Calculated properties

At the PET-OMat (a learned potential that was trained on PBE), at its own relaxed structure and not DFT's level, Re2Al [I4/mmm] shows a volume of 14.5 Å³ per atom.
According to PBEsol, CdSnS [P3m1] (-1.2% biaxial strain parallel to (0001)) has a volume of 22.7 Å³ per atom.
At the PET-OMat-S (machine-learned potential) level, Mg2HgAs2 [P3m1] shows a volume of 22.4 Å³ per atom.
According to PBEsol, TiRuSi [I4mm] has a volume of 13.6 Å³ per atom. In experiments on TiRuSi (Ima2), the volume is 14.16 Å³/atom (diffraction).
According to r²SCAN+U, RbLaCu2F8 [I422] has a volume of 15.5 Å³ per atom.
According to r²SCAN+U, Ag3UBr2Cl6 [C2/m] has a volume of 28.8 Å³ per atom.
At the r²SCAN+rVV10 level, LiBaTaS4 [P2_1/m] shows a volume of 25.6 Å³ per atom.
At the r2SCAN level, tetragonal perovskite SrRuO3 [I4/mcm] shows a volume of 12.1 Å³ per atom. When SrRuO3 (Pnma) is measured, the volume is 12.08 Å³/atom (diffraction).
At the vdW-DF-cx level, Ti3Cu [Pm-3n] shows a volume of 15.1 Å³ per atom. Measurements on Ti3Cu (P4/mmm) find a volume of 15.53 Å³/atom (diffraction).
At the PBEsol level, Nb3Co [Pm-3n] shows a volume of 15.8 Å³ per atom.
At the GFN1-xTB (tight binding) level, Ti4CN3 [Cmmm] ([010] axis strained uniaxially by +0.8%) shows a volume of 9.4 Å³ per atom.
According to PBEsol, K2CoTe2 [Ibam] (FM) has a volume of 32.7 Å³ per atom.
According to r2SCAN, TiVFeCo [F-43m] (+1.6% biaxial strain parallel to (001)) (remark: doubtful) has a volume of 12.9 Å³ per atom.
At the PBEsol level, SrLaO4 [C2/m] (C2/m-ordered, unlike-pair fraction 54%) shows a volume of 15.7 Å³ per atom.
According to r2SCAN, Sr2Pd2Si [Fdd2] has a volume of 23.5 Å³ per atom.
At the r²SCAN-L level, ZrTiW2Si2 [P4mm] shows a volume of 16.5 Å³ per atom.
According to r²SCAN+U, SrLa2CoO6 [P2_1] has a volume of 15.9 Å³ per atom.
According to r²SCAN+rVV10, NaCaNpBr6 [P-31c] has a volume of 33.0 Å³ per atom.
According to HSE06, K4Li4SeSTe2 [I4mm] has a volume of 26.5 Å³ per atom.
At the r2SCAN level, V4C3 [Cmmm] shows a volume of 9.9 Å³ per atom.
At the PBEsol level, YCr2Si2 [I4/mmm] shows a volume of 15.7 Å³ per atom.
According to PET-OMAD-S (machine-learned potential), InGaAl2Sb2As2 [Cm] has a volume of 27.0 Å³ per atom.
At the HSE06 level, Sr2ZrHfO6 [C2/m] shows a volume of 13.8 Å³ per atom.
At the r²SCAN+U level, NaCrVO5 [C2/c] shows a volume of 11.8 Å³ per atom.
According to HSE06, Ta6PdPt [Pm-3] has a volume of 17.1 Å³ per atom.
At the MS0 level, Sr2LuPO6 [Fm-3m] shows a volume of 11.9 Å³ per atom.
According to r²SCAN+rVV10, ZnIn3AsTe4 [P1] has a volume of 32.2 Å³ per atom.
At the PET-OMAD-S (machine-learned potential) level, In4C2SSe [I-4] shows a volume of 21.2 Å³ per atom.
According to PBEsol, Cu3AsTe2Se2 [C2] ([001] axis strained uniaxially by +2%) has a volume of 23.4 Å³ per atom.
According to PET-MAD-S 1.6 (machine-learned potential), Sc2ZnSb4 [P-4m2] (+0.8% biaxial strain in the (001) plane) has a volume of 24.2 Å³ per atom.
According to PBEsol, NiPd2Sn4 [Cm] has a volume of 19.3 Å³ per atom.
According to r2SCAN, LaAu4Ga4 [P4_2/nmc] has a volume of 19.6 Å³ per atom.